Simulation summary

[PET-OMAD-S (machine-learned potential)] MoP (space group P-6m2), at 4 GPa: atomic volume = 14 Å³ per atom [measured: MoP (P-6m2) at ambient pressure: volume = 14.35 Å³/atom (diffraction)]
[DFT-PBEsol] kotulskite (PdTe), under an applied pressure of 2 GPa: atomic volume = 21 Å³ per atom [measured: PdTe (P63/mmc) at ambient pressure: volume = 21.17 Å³/atom (diffraction)]
[DFT (r2SCAN)] Ac1 Ga1 O3 (space group No. 167): atomic volume = 12 Å³ per atom
[r2SCAN+U+rVV10] Sr2Mn2O5 (space group Pbam): atomic volume = 12 Å³ per atom [measured: volume = 12.58 Å³/atom (diffraction)]
[r2SCAN+rVV10] Ba1 Na1 Po3 (space group No. 63), NM calculation: atomic volume = 41 Å³ per atom
[DFT (r2SCAN)] zinc-blende ZnSe: atomic volume = 23 Å³ per atom [measured: volume = 22.55 Å³/atom (diffraction)]
[r2SCAN+rVV10] Eu1 S2 (space group No. 140): atomic volume = 22 Å³ per atom
[DFT-PBE] Ga1 Li4 Si1 Y2 (space group No. 51): atomic volume = 21 Å³ per atom
[DFT-PBEsol] hcp Re (space group P63/mmc), at 4 GPa: atomic volume = 14 Å³ per atom [measured: Re (P63/mmc) at ambient pressure: volume = 14.71 Å³/atom (diffraction)]
[SevenNet-l3i5 (machine-learned potential)] B2 CoAl, +2.25% strain applied along the [110] axis: atomic volume = 12 Å³ per atom
[DFT (r2SCAN)] CuAgZn2 (space group Fm-3m): atomic volume = 14 Å³ per atom
[DFT-PBEsol] cubic SrF2 (space group Fm-3m): atomic volume = 16 Å³ per atom [measured: volume = 15.54 Å³/atom (diffraction)]
[DFT-PBEsol] B1 In1 P1 Sb1 (space group No. 156): atomic volume = 21 Å³ per atom
[DFT-PBEsol] Pt (space group No. 225): atomic volume = 15 Å³ per atom [measured: volume = 15.09 Å³/atom (diffraction)]
[DFT (r2SCAN)] Mg2 Os3 Si1 (space group No. 194): atomic volume = 15 Å³ per atom
[DFT-PBE] As2 Cd1 (space group No. 98), under an applied pressure of 0.5 GPa: atomic volume = 26 Å³ per atom
[DFT-PBE] Pt1 Ru5 (space group No. 155): atomic volume = 14 Å³ per atom
[DFT-PBEsol] Ga1 Ti2 (space group No. 194): atomic volume = 16 Å³ per atom [measured: volume = 16.15 Å³/atom (diffraction)]
[DFT-PBEsol] Al2 As1 In1 P2 (space group No. 119): atomic volume = 23 Å³ per atom
[DFT-PBE] Ba2ZnN2 (space group I4/mmm): atomic volume = 23 Å³ per atom [measured: volume = 22.51 Å³/atom (diffraction)]
[DFT (r2SCAN)] H2 Na3 O6 Os1 (space group No. 11): atomic volume = 11 Å³ per atom [measured: volume = 11.71 Å³/atom (293 K, diffraction)]
[DFT-PBE] Nb1 Ru2 (space group No. 139): atomic volume = 15 Å³ per atom
[SCAN] La1 Pb3 (space group No. 221): atomic volume = 30 Å³ per atom [measured: volume = 30.16 Å³/atom (diffraction)]
[DFT (r2SCAN)] Nb2NiOs5 (space group P4/mmm): atomic volume = 14 Å³ per atom
[r2SCAN+U] BaAgCoF6 (space group R3), no spin: atomic volume = 14 Å³ per atom
[DFT-PBE] C4 Nb1 Ta1 V2 (space group No. 123): atomic volume = 10 Å³ per atom
[PET-OMAD-S (machine-learned potential)] F1 H3 K4 (space group No. 221): atomic volume = 21 Å³ per atom
[DFT-PBE] Br1 Cl2 Cs1 Sr1 (space group No. 62): atomic volume = 37 Å³ per atom
[DFT (r2SCAN)] C2 S3 U10 (space group No. 164): atomic volume = 18 Å³ per atom
[DFT (r2SCAN)] Mg2 N3 Ta1 (space group No. 12): atomic volume = 10 Å³ per atom
[DFT (r2SCAN)] CsCl-type PdLi (space group Pm-3m), +1% biaxial strain in the (001) plane: atomic volume = 13 Å³ per atom [measured: unstrained PdLi (Pm-3m): volume = 13.19 Å³/atom (diffraction)]
[DFT (r2SCAN)] Li1 Si8 (space group No. 8): atomic volume = 18 Å³ per atom